Simulation summary

- monoclinic UMn2Tl3Se6 [C2/m, No. 12]: r2SCAN+rVV10 electron effective mass m$_n$* (density of states) 1.7 m0, effective density of states at the conduction band edge at 300 K 5.4e+19 cm^-3, gap to the next-higher conduction band in the same spin channel 0.07 eV, separation between the spin-up and spin-down conduction band minima 0.50 eV, hole effective mass 0.83 m0, m*$_{DOS}$,h 1.0 m0
- LiYbSb [No. 62], isolated Al solute atom: r2SCAN meta-GGA (remark: it replaces Sb; with a chemical potential of -3.17 eV for the replaced atom) solution energy relative to the elemental solute -0.47 eV
- HfNiSi$_2$ [No. 31]: HISS+SOC DOS near E$_F$ (about ±0.2 eV) 0.192 states/eV per atom
- Y$_4$Ni$_2$InSn$_4$ [No. 12]: r2SCAN meta-GGA partial DOS of Y 4d states at E$_F$ per eV and Y atom 0.49, partial DOS of Ni 3d states at E$_F$ per eV and Ni atom 0.47, partial DOS of In 5s states at E$_F$ per eV and In atom 0.031, partial DOS of In 5p states at E$_F$ per eV and In atom 0.19, partial DOS of Sn 5s states at E$_F$ per eV and Sn atom 0.013, partial DOS of Sn 5p states at E$_F$ per eV and Sn atom 0.21
- ZrTiMn$_4$ [No. 216]: DFT (PBEsol) magnetic moment per atom 0.40 μ_B/atom
- orthorhombic Sb2Se3 [Pnma], -1% biaxial strain in the (010) plane: rVV10 lowest optical-branch frequency at the BZ center (negative for an imaginary mode) 13.44 cm⁻¹
- BaCaSiO$_4$ [No. 62]: an estimate of Ce³⁺'s light (PBEsol ΔSCF and a learned potential's force constants, scaled to measurement) (remark: in a strongly distorted host) estimated E$_{em}$ (Ce³⁺, 5d→4f) 3.03 eV
- Fe19GaN5 [P4/m]: r2SCAN meta-GGA ⟨V$_{Bader}$⟩(Fe) 11.4 Å³, ⟨V$_{Bader}$⟩(Ga) 14.5 Å³, ⟨V$_{Bader}$⟩(N) 8.3 Å³